Computed values

Calculations on a-SiB₀.₇₅₄ (ρ = 2.171 g/cm³) with r2SCAN+rVV10 (remark: a learned potential made the glass; this method failed its lab check; its conductivities tend to be low) yield a κAF(300 K) of 0.717 W m⁻¹ K⁻¹ and a thermal diffusivity (300 K) of 0.386 mm²/s.
Calculations on Li4BaSrCaSi2N6 (C2) with PBEsol ΔSCF, scaled to measurement yield an est. first 4f-to-5d transition energy of Ce(III) in absorption of 2.34 eV.
With DFT (r2SCAN), we obtain for BaS2O7 (P-1) a hole effective mass along a of 1.5 m_e and a m* of holes at 34° from the c-axis of 33 m_e.
Calculations on LuMg(NO3)5 (P1) with hybrid DFT (HSE06) yield a ΔEf of -0.90 eV atom⁻¹.